First-principles data

According to HSE06, SrPd2SiP (space group I4mm) (remark: without LO-TO splitting) has a highest zone-center phonon of 346 cm⁻¹.
According to r²SCAN, 6H-silicon carbide (space group P63mc) (at 7.5 GPa) (remark: without LO-TO splitting) has a highest zone-center phonon of 986 cm⁻¹. In experiments on SiC (3-layer polytype, F-43m) at ambient pressure, the highest zone-centre phonon is 795 cm⁻¹ (Raman).
At the r²SCAN level, MgTiIn2 (space group P4/mmm) (remark: without LO-TO splitting) shows a highest zone-center phonon of 252 cm⁻¹.
At the r2SCAN+rVV10 level, Ba2LaInSe5 (space group Cmc21) (remark: without LO-TO splitting) shows a highest zone-center phonon of 244 cm⁻¹.
According to r²SCAN, CsCl-type IrAl (remark: without LO-TO splitting) has a highest zone-center phonon of 294 cm⁻¹.
At the PBEsol level, LiAg2Si (space group Fm-3m) (on the lattice of LiCu2Si) (remark: without LO-TO splitting) shows a highest zone-center phonon of 513 cm⁻¹.
According to PET-OMat-S (machine-learned potential), Zr2WIn (space group P4/mmm) (remark: without LO-TO splitting) has a highest zone-center phonon of 214 cm⁻¹.
According to r²SCAN, BaSr4N2Te2 (space group C2/m) (remark: without LO-TO splitting) has a highest zone-center phonon of 444 cm⁻¹.
At the PBEsol level, ordered SrGa1.5Al2.5 (space group P-4m2) (remark: without LO-TO splitting) shows a highest zone-center phonon of 351 cm⁻¹.
According to r²SCAN, Ba4SrAu2O8 (space group I4/mmm) (remark: without LO-TO splitting) has a highest zone-center phonon of 549 cm⁻¹.
At the PET-OMat-S (machine-learned potential) level, Ba2SrCdTe4 (space group P2/m) (remark: without LO-TO splitting) shows a highest zone-center phonon of 132 cm⁻¹.